## Ca2LaPt2 intermetallic (#11)
r2SCAN results
remark: metallic, and in good metals electrons carry most of the heat
ratio of bulk to shear moduli (K/G): 2.59
vl: 3.34 km/s
transverse sound velocity: 1.69 km/s
Debye velocity: 1.89 km/s
Debye temperature TD: 186 K
minimum lattice thermal conductivity κ_min: 0.41 W m⁻¹ K⁻¹

## BiSbOS2 (#129)
BEEF-vdW results
harmonic average of the effective mass of holes over crystal directions: 0.082 mₑ

## Ag3Cu2NiSn2 intermetallic (#160)
WC results
remark: doubtful: it includes the strain energy of another functional's geometry
formation energy: 0.03 eV/atom

## Co4PdGa2Al3 (P4/mmm)
r2SCAN results
magnetization M: 0.00 μB per atom

## LaMoB3 (lanthanum molybdenum boride) (#11)
r2SCAN results
plasma frequency: 3.18 eV
Fermi-surface rms average of vF: 3.70 ×10⁵ m/s
bulk resistivity × electron mean free path: 19.5 ×10⁻¹⁶ Ω m²
ωp,min: 2.49 eV
maximum Drude plasma frequency: 3.56 eV
product of resistivity and electron mean free path along the most favourable axis: 16.4 ×10⁻¹⁶ Ω m²

## La6IrGe2 (lanthanum iridium germanide) (#189)
r2SCAN results
Re εr at 633 nm wavelength: -1.4
ε″(633 nm): 17

## Hf6RhIr5 intermetallic (#12)
r2SCAN results
ρλ along the worst axis: 45.6 ×10⁻¹⁶ Ω m²

## HfZrMoZn intermetallic (#99)
r2SCAN results
Hf 5d projected DOS at the Fermi level (states/eV per Hf atom): 0.83
Zr 4d projected DOS at the Fermi level (states/eV per Zr atom): 0.87
Mo 4d projected DOS at the Fermi level (states/eV per Mo atom): 0.95
Zn 3d projected DOS at the Fermi level (states/eV per Zn atom): 0.020

## MoCu3 intermetallic (#59), at the lattice parameters of MoNi3
SevenNet-0 (machine-learned potential) results
min. optical phonon freq. at Γ (imag. as negative): 86.83 cm-1

## SrMnF5 (strontium manganese fluoride) (#15)
HSE06 results
computed Eg: 4.00 eV

## ZrGeO4 (#65), -2.25% isotropic strain within the (010) plane
r2SCAN results
average volume per atom: 10.7 A^3/atom
measured: unstrained ZrGeO4 (I41/a): volume 10.41 Å³/atom (diffraction)

## SrCaMgAs2 (strontium calcium magnesium arsenide) (#36), T = 300 K
r²SCAN+rVV10 results
median mean free path of heat-carrying phonons: 26 nm
median phonon group velocity (heat-carrying modes): 2.4 km/s
κ-weighted median phonon relaxation time: 9.1 ps